First-principles data

* C14H18Cl2CrN2 (P-1, No. 2): r2SCAN+rVV10 V/N 9.7 Å^3/atom [experiment: volume = 10.42 Å³/atom (203 K, diffraction)]
* Au2Y3Si4 (C2/m, No. 12): r2SCAN meta-GGA V/N 20.2 Å^3/atom
* chalcopyrite-type LiPN2: HSE06 hybrid DFT V/N 9.2 Å^3/atom [experiment: volume = 9.31 Å³/atom (diffraction)]
* PdPtRhCr (P4mm, No. 99): MACE-MPA-0 (machine-learned potential) V/N 14.4 Å^3/atom
* Mg4CsPAs2 (P4/mmm, No. 123), pressure: 4.5 GPa: HSE06 hybrid DFT V/N 23.4 Å^3/atom
* Ni4Zn3Al (I4/mmm), at 7.5 GPa: HSE03 V/N 11.3 Å^3/atom
* Ca5Sn2 (Cccm): r2SCAN meta-GGA V/N 32.5 Å^3/atom
* Cd2Ti4C3 (P-3m1, No. 164): r2SCAN meta-GGA V/N 13.4 Å^3/atom